DFT results

formula; symmetry; system; method; result; experiment
tetragonal Al4 Nb1 V2; I4/mmm; -; DFT-r2SCAN; "ε_1 at 633 nm 13; dielectric loss factor ε″ at 633 nm wavelength 22"; -
(110)-oriented orthorhombic Au1 Ba8 Ir1 Pt2 surface; Cmmm; top layer Ba, then Ba and 2 Pt and, on the other side, top layer 2 Ba, then IrAu; DFT-r2SCAN; "average surface energy 0.53 J/m2; mean direction-averaged surface stress (tensile positive) 0.3 N/m"; -
orthorhombic O2 Sr1 Zn1; Pnma; -; an optimally tuned hybrid with spin-orbit coupling; calculated band gap E_g 4.68 eV; O2 Sr1 Zn1 (Pnma): band gap = 3.95 eV (nanostructure, optical absorption edge)
tetragonal Cu2 Ni1 Zn5; I4/mmm; -; DFT-r2SCAN; "ε_2^inter(3 eV) 12; ε_2^inter(5 eV) 7.0"; -